## La2MgNbO6 (P21/c)
DFT-r2SCAN results
shear elastic modulus: 70.4 GPa
E: 183 GPa
Poisson's ratio ν: 0.30
ρ: 6.35 g/cm3
bulk modulus of elasticity: 154 GPa
universal elastic anisotropy index: 0.30

## Ca4Ag3Au (P4/mmm)
DFT-r2SCAN results
ρλ product along the least favorable axis: 10.5 ×10⁻¹⁶ Ω m²

## Cu2CrS4 (I-42m, tetragonal)
r2SCAN+rVV10 and r2SCAN results
max. longitudinal piezo coefficient e: 0.05 C/m²
largest longitudinal piezoelectric modulus d: 2.2 pC/N
max. shear d coefficient: 6.4 pC/N
absolute hydrostatic piezoelectric constant dh: 0.0 pC/N
maximum longitudinal piezoelectric voltage coefficient: 25.9 mV m/N
largest squared thickness coupling factor: 0.0 %

## Cs3AsTe3 (C2/m, monoclinic)
r2SCAN+rVV10 results
⟨q_Bader⟩(Cs): 0.77 e
⟨q_Bader⟩(As): 0.10 e
⟨q_Bader⟩(Te): -0.80 e

## PbSiTe3 (P-31m)
BEEF-vdW results
computed energy gap: 0.0 eV

## GeAsTe (Pnna, orthorhombic)
DFT-r2SCAN results
computed energy gap: 1.4 eV

## Au6InGe2 (C2/m, monoclinic)
DFT-r2SCAN results
⟨q_Bader⟩(Au): -0.34 e
⟨q_Bader⟩(In): 0.85 e
⟨q_Bader⟩(Ge): 0.60 e

## Mn3(PO4)2 (P21/c, monoclinic)
r2SCAN+U results
elastic constant C44: 48.5 GPa
elastic constant C55: 36.9 GPa
elastic constant C66: 29.8 GPa
elastic constant C15: -22.1 GPa
elastic constant C25: -14.6 GPa
elastic constant C35: -18.2 GPa

## MnVO4 (C2/c, monoclinic)
r2SCAN+U results
bulk modulus B: 75 GPa

## monolayer ZrSeS stacked on monolayer PtSeTe
r2SCAN+rVV10 results
remark: unreliable, as it has next to no gap
adhesion energy: 14.3 meV Å⁻²
interlayer distance d: 3.51 Å
interface dipole barrier: 0.251 eV

## BaF2 (111) on a MnTiO3 (0001) substrate
r2SCAN+rVV10 results
work of separation W_sep: 0.663 J m-2
shortest film–substrate distance: 2.10 Å
potential step due to the interface dipole: -0.127 eV

## InAsSe (P-1, triclinic)
r2SCAN+rVV10 results
ρ: 5.44 g/cm3
energy relative to competing phases: 33 meV per atom
cohesive energy per atom: 3.23 eV/atom
density of states at the Fermi level: 0.05 per eV per atom

## Ca4LaO(BO3)3 (Cm, monoclinic)
vdW-DF3-opt2 results
volume: 13 A^3/atom
experiment: volume = 13.01 Å³/atom (diffraction)

## BaLa2Zn3(110) slab (P4/mmm, tetragonal), 5.3 Å film
r2SCAN+SOC results
WF: 2.8 eV

## Ba6Cu11F34 (P-1, triclinic)
DFT-r2SCAN results
elastic constant C44: 24.9 GPa
elastic constant C55: 23.3 GPa
elastic constant C66: 28.4 GPa
elastic constant C14: -2.2 GPa
elastic constant C15: 3.6 GPa
elastic constant C16: -1.8 GPa

## Rb8AuI4Cl3 (R-3m, rhombohedral)
r2SCAN+rVV10 results
per-atom electron population of the occupied Cl(3p) states: 5.8
band center ε_3p − E_VBM of occupied Cl states: -1.71 eV